Calculated properties

| compound | symmetry | functional | average static dielectric constant | average polar phonon energy [meV] | average phonon energy [meV] | measured |
|---|---|---|---|---|---|---|
| ordered Hf<sub>0.5</sub>Zr<sub>0.5</sub>O<sub>2</sub> | Cmmm, no. 65 | DFT (r2SCAN) | 28.0 | 83 | 44 | Hf0.5Zr0.5O2 (alloy, mixed orthorhombic/tetragonal): static permittivity = 61 (298 K, 10 nm ALD film, oxygen-deficient (0.1 s ozone dose), 1 kHz, zero bias, small-signal capacitance) |
| chalcopyrite CuAlS<sub>2</sub> | - | DFT (r2SCAN) | 7.9 | 54 | 31 | static permittivity = 7.78 (average over crystal directions) |